DFT results

MgPt7In2P2 (space group I4/mmm) by r²SCAN -> cell volume per atom 18.3 Å³ per atom
Cu$_{4}$AuBi (space group F$\bar{4}$3m, cubic) by r²SCAN -> cell volume per atom 15.0 Å³ per atom
BaPd$_{2}$Cd$_{2}$ (space group I4/mmm, tetragonal) by r²SCAN -> cell volume per atom 24.0 Å³ per atom
BaRuIrAs$_{2}$ (space group I$\bar{4}$m2, tetragonal) by GGA-PBEsol -> cell volume per atom 20.9 Å³ per atom
Ag$_{2}$PdPt$_{5}$ (space group Amm2, orthorhombic) by AM05 -> cell volume per atom 15.2 Å³ per atom
Cd$_{2}$HgZnS$_{4}$ (space group P$\bar{4}$m2, tetragonal) by PET-MAD-S 1.6 (machine-learned potential) -> cell volume per atom 24.0 Å³ per atom
C$_{6}$H$_{14}$N$_{4}$O$_{6}$ (space group P2$_{1}$/c, monoclinic), +4.5% equibiaxial strain in (100) by PET-MAD-S 1.6+D3(BJ) (machine-learned potential) -> cell volume per atom 8.9 Å³ per atom [measured: unstrained C6H14N4O6 (P21/c): volume = 8.95 Å³/atom (200 K, diffraction)]
Cu2CdGeS3Te (space group Cm) by PET-OMat-S (machine-learned potential) -> cell volume per atom 22.3 Å³ per atom
LuAgTe2 (space group P-421m) by r2SCAN+rVV10 -> cell volume per atom 28.1 Å³ per atom
Cu3Au-type VIr$_{3}$ by DFT-LDA -> cell volume per atom 13.4 Å³ per atom [measured: volume = 13.85 Å³/atom (diffraction)]
VWCN (space group P3m1, trigonal), uniaxial strain ε = -1.6% along [1$\bar{1}$00] by r²SCAN -> cell volume per atom 9.6 Å³ per atom
IrCuAg (space group P4/nmm, tetragonal) by r²SCAN -> cell volume per atom 14.3 Å³ per atom
ordered TaMo$_{1.5}$W$_{1.5}$ (space group Pmmm, orthorhombic), m/n superlattice, m = 1, n = 1 by r²SCAN -> cell volume per atom 16.2 Å³ per atom
anti-CdI2-type dititanium oxide, uniaxial strain ε = -2% along [1$\bar{1}$00] by GFN1-xTB (tight binding) -> cell volume per atom 12.4 Å³ per atom
HfCuAg2 (space group P4/nmm) by r²SCAN -> cell volume per atom 17.1 Å³ per atom
Nb2PtAl3 (space group P63/mmc) by r²SCAN -> cell volume per atom 15.6 Å³ per atom